DFT results

At the DFT (r2SCAN) level, quadruple perovskite calcium copper titanate shows a shear elastic modulus of 123 GPa, a Young's modulus of 312 GPa, a Poisson ratio of 0.27, a crystal density of 5.06 g/cm^3, a hydrostatic bulk modulus of 228 GPa and a universal anisotropy index A^U of 0.09. Measurements on CaCu3Ti4O12 (Im-3) find a Young's modulus of 256 GPa (powder, instrumented indentation) and a bulk modulus of 212 GPa (powder, energy-dispersive X-ray diffraction to 46 GPa at room temperature).
According to DFT (r2SCAN), ordered Ca$_3$In$_{0.5}$Ga$_{0.5}$ (I4/mmm) has a shear elastic modulus of 16.4 GPa, a Young's modulus of 40.2 GPa, a Poisson ratio of 0.23, a crystal density of 2.55 g/cm^3, a hydrostatic bulk modulus of 24.6 GPa and a universal anisotropy index A^U of 0.81.
According to DFT (r2SCAN), Ba$_3$In$_2$Sn$_2$ (Immm) has a shear elastic modulus of 20.0 GPa, a Young's modulus of 49.5 GPa, a Poisson ratio of 0.24, a crystal density of 5.42 g/cm^3, a hydrostatic bulk modulus of 31.2 GPa and a universal anisotropy index A^U of 0.33.
At the DFT (r2SCAN) level, La$_3$Ru$_4$P$_4$ (Immm) shows a shear elastic modulus of 57.2 GPa, a Young's modulus of 151 GPa, a Poisson ratio of 0.32, a crystal density of 7.67 g/cm^3, a hydrostatic bulk modulus of 138 GPa and a universal anisotropy index A^U of 0.23.
According to DFT (r2SCAN), SrLa$_2$SnO$_6$ (R3) has a shear elastic modulus of 45.9 GPa, a Young's modulus of 120 GPa, a Poisson ratio of 0.31, a crystal density of 6.13 g/cm^3, a hydrostatic bulk modulus of 95.1 GPa and a universal anisotropy index A^U of 0.72.
At the DFT (r2SCAN) level, Ta$_5$W$_4$Ru (P4/mmm) shows a shear elastic modulus of 93.4 GPa, a Young's modulus of 251 GPa, a Poisson ratio of 0.34, a crystal density of 17.4 g/cm^3, a hydrostatic bulk modulus of 263 GPa and a universal anisotropy index A^U of 0.15.
According to DFT (r2SCAN), YPt$_9$In$_2$ (P4/mmm) has a shear elastic modulus of 71.0 GPa, a Young's modulus of 191 GPa, a Poisson ratio of 0.35, a crystal density of 17.4 g/cm^3, a hydrostatic bulk modulus of 207 GPa and a universal anisotropy index A^U of 0.29.
According to DFT (r2SCAN), Cu$_{10}$ZnAl$_7$Ti$_2$Se$_{20}$ (I$\bar{4}$) has a shear elastic modulus of 26 GPa and a Young's modulus of 70 GPa.
At the DFT (r2SCAN) level, TiMnRuSb (F$\bar{4}$3m) shows a shear elastic modulus of 118 GPa, a Young's modulus of 301 GPa, a Poisson ratio of 0.27, a crystal density of 9.33 g/cm^3, a hydrostatic bulk modulus of 218 GPa and a universal anisotropy index A^U of 0.01.
According to DFT (r2SCAN), Cu2VO3(PO4) (Cm) has a shear elastic modulus of 34.8 GPa, a Young's modulus of 89.3 GPa, a Poisson ratio of 0.28, a crystal density of 4.04 g/cm^3, a hydrostatic bulk modulus of 48.8 GPa and a universal anisotropy index A^U of 5.3.
At the DFT (r2SCAN) level, Ca$_2$PH (R$\bar{3}$m) shows a shear elastic modulus of 18 GPa and a Young's modulus of 46 GPa.
At the DFT (r2SCAN) level, TaWIr$_2$ (Pmma) shows a shear elastic modulus of 153 GPa, a Young's modulus of 397 GPa, a Poisson ratio of 0.29, a crystal density of 20.2 g/cm^3, a hydrostatic bulk modulus of 322 GPa and a universal anisotropy index A^U of 0.76.